Computed values

Task: estimate the DFT-PBE result for ScTiRe2 [Fm-3m].
Answer: formation energy per atom -0.06 eV atom⁻¹

Task: estimate the DFT (LDA) result for Zr2Ni [I4/mcm].
Answer: cell volume per atom 17.2 Å³/atom
Measurements on it find a volume of 18.32 Å³/atom (diffraction).

Task: estimate the r2SCAN+rVV10 with independent particles and r2SCAN+rVV10's gap, where absorption reaches 1 per μm result for trigonal CsNi2Te3 [P-3m1, trigonal] (remark: by direct transitions alone, 0.20 eV above the indirect gap).
Answer: threshold energy hν for an absorption coefficient of 1 per micron 0.50 eV

Task: estimate the PET-OMAD-S+D3(BJ) (machine-learned potential) result for rock-salt calcium sulfide [Fm-3m, cubic].
Answer: cell volume per atom 21.4 Å³/atom
In the lab, it shows a volume of 23.03 Å³/atom (diffraction).